{"compound": "omega-phase titanium", "experimental value": "Ti (P63/mmc): volume 17.64 Å³/atom (diffraction)", "method": "EAM (force field)", "mean atomic volume [A^3/atom]": 18.1}
{"compound": "ZrNbIn intermetallic", "space_group": "I4mm", "method": "mBEEF", "mean atomic volume [A^3/atom]": 20.5}
{"compound": "BaPdRuSiGe", "space_group": "C222", "system": "2 + 2 superlattice", "method": "LDA", "mean atomic volume [A^3/atom]": 19.9}
{"compound": "BN2S2OF7", "space_group": "P21/m", "method": "r2SCAN+rVV10", "mean atomic volume [A^3/atom]": 12.8}
{"compound": "FePd2Se2 (iron palladium selenide)", "space_group": "Ibam", "method": "PBEsol", "mean atomic volume [A^3/atom]": 15.3}
{"compound": "ZrTaGe2Sb2", "space_group": "P4mm", "method": "r2SCAN", "mean atomic volume [A^3/atom]": 20.1}
{"compound": "Lu2CuPo2O6(SO4)2", "space_group": "P-1", "method": "r2SCAN+U", "mean atomic volume [A^3/atom]": 14.1}
{"compound": "BaCaLa2Cu intermetallic", "space_group": "P4/mmm", "method": "mBEEF", "mean atomic volume [A^3/atom]": 39.9}
{"compound": "In2Ga2AlSb5 (indium gallium aluminum antimonide)", "space_group": "C222", "method": "HSE06", "mean atomic volume [A^3/atom]": 31.3}
{"compound": "Ta2W3Mo2", "space_group": "R-3m", "method": "PET-MAD-S 1.6 (machine-learned potential)", "mean atomic volume [A^3/atom]": 16.4}
{"compound": "YbPo", "space_group": "Fm-3m", "experimental value": "volume 35.00 Å³/atom (diffraction)", "method": "r2SCAN", "mean atomic volume [A^3/atom]": 33.7}
{"compound": "TiWGe2Si2", "space_group": "F222", "method": "vdW-DF3-opt2", "mean atomic volume [A^3/atom]": 14.6}
{"compound": "Rb3AlF6", "space_group": "C2/m", "method": "r2SCAN", "mean atomic volume [A^3/atom]": 17.3}
{"compound": "GdBiO2S", "space_group": "P3m1", "method": "r2SCAN", "mean atomic volume [A^3/atom]": 17.8}
{"compound": "Na2NpSbTe4", "space_group": "P2/m", "method": "r2SCAN+rVV10", "mean atomic volume [A^3/atom]": 32.0}
{"compound": "delafossite PdCoO2", "method": "PBEsol", "mean atomic volume [A^3/atom]": 10.1}
{"compound": "TiRuRhZn intermetallic", "space_group": "P4mm", "method": "PET-MAD-S 1.6 (machine-learned potential)", "mean atomic volume [A^3/atom]": 13.9}
{"compound": "InAl4BSb6", "space_group": "P3m1", "method": "PBEsol", "mean atomic volume [A^3/atom]": 28.2}
{"compound": "Pt3S2Se4", "space_group": "P3m1", "method": "rVV10", "mean atomic volume [A^3/atom]": 20.8}
{"compound": "rock-salt GaN", "space_group": "Fm-3m", "experimental value": "GaN (P63mc): volume 11.52 Å³/atom (diffraction)", "method": "HISS", "mean atomic volume [A^3/atom]": 9.1}
{"compound": "Ti5Mo intermetallic", "space_group": "P6/mmm", "method": "r2SCAN", "mean atomic volume [A^3/atom]": 16.6}
{"compound": "ZrTa2Rh9 intermetallic", "space_group": "P-3m1", "method": "PET-OMat-S (machine-learned potential)", "mean atomic volume [A^3/atom]": 15.0}
{"compound": "SrTiCu", "space_group": "P4/nmm", "method": "r2SCAN", "mean atomic volume [A^3/atom]": 28.1}
{"compound": "KCd2AtO6", "space_group": "R3", "method": "r2SCAN", "mean atomic volume [A^3/atom]": 15.2}
{"compound": "silica (SiO2)", "space_group": "P6_322", "experimental value": "SiO2 (P3221): volume 13.03 Å³/atom (diffraction)", "method": "PBEsol", "mean atomic volume [A^3/atom]": 16.0}
{"compound": "SrCuSF", "space_group": "P4/nmm", "experimental value": "volume 16.94 Å³/atom (diffraction)", "method": "r2SCAN", "mean atomic volume [A^3/atom]": 16.8}
{"compound": "Cu2B2S2TeSe", "space_group": "C2", "method": "MACE-MPA-0 (machine-learned potential)", "mean atomic volume [A^3/atom]": 17.0}
{"compound": "Ag7P (silver phosphide)", "space_group": "Fm-3m", "method": "r2SCAN", "mean atomic volume [A^3/atom]": 17.1}
{"compound": "YSO (Y2SiO5)", "space_group": "Pnma", "experimental value": "Y2SiO5 (C2/c): volume 13.32 Å³/atom (diffraction)", "method": "r2SCAN", "mean atomic volume [A^3/atom]": 12.4}
{"compound": "YRuVO6 (yttrium ruthenium vanadium oxide)", "space_group": "Cccm", "method": "r2SCAN", "mean atomic volume [A^3/atom]": 12.0}
{"compound": "15R-silicon carbide", "system": "[1-100] axis strained uniaxially by +0.8%", "experimental value": "unstrained SiC (P3m1): volume 10.34 Å³/atom (diffraction)", "method": "GFN1-xTB (tight binding)", "mean atomic volume [A^3/atom]": 11.3}
{"compound": "V3Te (vanadium telluride)", "space_group": "Pm-3n", "method": "r2SCAN", "mean atomic volume [A^3/atom]": 14.8}